First-principles data

defect chalcopyrite HgAl2Se4 (space group I-4); r2SCAN+rVV10; mass density: 5.30 g/cm^3; energy relative to competing phases: -29 meV per atom; E_coh per atom: 3.53 eV/atom [experimental value: HgAl2Se4 (spinel, Fd-3m): density = 6.06 g/cm³ (metastable high-pressure phase, X-ray density)]
ordered Rb₀.₂₅Na₀.₇₅Br (space group Pm3̄m); r2SCAN+D3(BJ) (remark: doubtful: it includes the strain energy of another functional's geometry); energy of mixing ΔE_mix (reference states: NaBr and RbBr, both in space group Fm3̄m): 91.69 meV per atom
ordered Ga₀.₅Al₁.₅O₃ (space group Cm), uniaxially strained by +1.6% along [001], zero transverse strain; SevenNet-l3i5 (machine-learned potential); E(ε) − E(0): 2.805 meV per atom; σ (uniaxial, tension positive): 5.563 GPa
W₂MoN₃ (space group P6̄m2); DFT (PBE); ΔH_f: -0.37 eV/atom
RbInSn₂Se₆ (space group P6₃/mcm); HSE06 hybrid DFT; theoretical smallest direct band-gap energy E_g,dir: 1.95 eV
Na₂HfSe₃ (space group C2/m), start: r²SCAN; GW (G0W0 from r2SCAN); theoretical electronic band gap: 2.95 eV
CaSn₂Ge₂ (space group P3̄m1); MACE-MPA-0 (machine-learned potential); ΔH_f: -0.17 eV/atom
RuRhAl₂ (space group P4/mmm); DFT (PBE); frequency of the lowest Γ-point optical mode (negative values denote imaginary frequencies): 148.1 1/cm
WS2, doped with 10^20.65 cm⁻³ Nb, grown at 1100 °C with anion share 0.8 and 10^−3 bar of hydrogen, annealed at 775 °C; HSE06 defect energies with mass action (remark: hydrogen from H2 or its compound with the anion, whichever gives it the lower chemical potential); log₁₀ of the valence-band hole concentration in cm⁻³: 20.65; log₁₀ of the solubility C_sol in cm⁻³: 20.66; supersaturation Δμ: -0.00481 eV
MnP-type FeAs (space group Pnma), +1.5% biaxial strain in the (100) plane, other dimensions held; DFT (PBE) (remark: doubtful); average DOS within approximately ±0.2 eV of the Fermi level: 0.229 states/eV per atom
TiTaWVC₂ (space group Pm), 1/1 superlattice; r2SCAN meta-GGA; volume: 12.5 A^3/atom
Pt3Cd (space group I4/mmm); r2SCAN meta-GGA; mass density: 17.96 g/cm^3; energy relative to competing phases: 52 meV per atom; E_coh per atom: 4.72 eV/atom; DOS(E_F): 1.14 per eV per atom
stishovite (SiO2) (space group P42/mnm), at 7.5 GPa; DFT (PBEsol); a-axis lattice constant: 4.154 Å; c: 2.670 Å; mass density: 4.332 g/cm^3; mean nearest-neighbor separation: 1.759 Å; shortest bond length from Si to its first coordination sphere: 1.759 Å; longest Si–neighbour distance in the first coordination sphere: 1.792 Å [experimental value: SiO2 (P42/mnm) at ambient pressure: a = 4.181, c = 2.666 Å (diffraction); SiO2 (stishovite, tetragonal, P42/mnm) at ambient pressure: density = 4.2874 g/cm³ (X-ray)]
SrMg2Sb2 (space group P-3m1); HSE06@PBE; theoretical electronic band gap: 1.48 eV
Mg₃SiS₄Br₂ (space group I4₁/amd); r2SCAN meta-GGA; mass density: 3.09 g/cm^3; energy relative to competing phases: 106 meV per atom; E_coh per atom: 3.77 eV/atom
rhombohedral antimony (space group R3̄m), -2.25% biaxial (101̄0) strain at constant perpendicular cell length; DFT (PBEsol) (remark: doubtful: the k-mesh, or the interpolation on it, may be too coarse); average DOS within approximately ±0.2 eV of the Fermi level: 0.124 states/eV per atom
hexagonal lanthanum oxysulfide, pressurized to 4 GPa; DFT (PBEsol); volume change: -3.372 %
calcite-type magnesium carbonate, biaxially strained by -0.8% in the (101̄0) plane; DFT-LDA; E(ε) − E(0): 0.837 meV per atom; ⟨σ_∥⟩ (tension positive): -1.910 GPa
AlBNP (space group P3m1); PW91; volume: 11.8 A^3/atom
V₂OSe₂ (space group I4/mmm); r2SCAN meta-GGA; ΔH_f: -1.49 eV/atom
LiBaAs (space group P-6m2); PET-OMAD-S (machine-learned potential); volume: 26.3 A^3/atom
CaAcV2O6 (space group Pmn21); PBEsol+DMFT at 600 K; magnetic-ion character at the poorer band edge in DMFT, set to 0 if gapless or if a wide band determines the gap: 0.0 %
CaRu₂P₂ (space group I4/mmm); PET-OMAD, quasi-harmonic to first order, on a structure that the potential relaxed and DFT didn't; orientationally averaged coefficient of linear thermal expansion α at 300 K from a machine-learned interatomic potential: 14.3 10⁻⁶/K; average Grüneisen parameter at 300 K from a machine-learning potential: 1.75; thermal pressure coefficient at 300 K from a machine-learning potential: 4.07 MPa/K; α_a(300 K) from a machine-learned interatomic potential: 3.3 10⁻⁶/K; α_b (300 K, MLIP): 3.3 10⁻⁶/K; MLIP-predicted c-axis CTE at 300 K: 36.1 10⁻⁶/K
WC-type hafnium monosulfide; r2SCAN meta-GGA; mean absorption cross section per unit volume of a small sphere in water at wavelengths from 400 to 700 nm: 11.4 μm² per μm³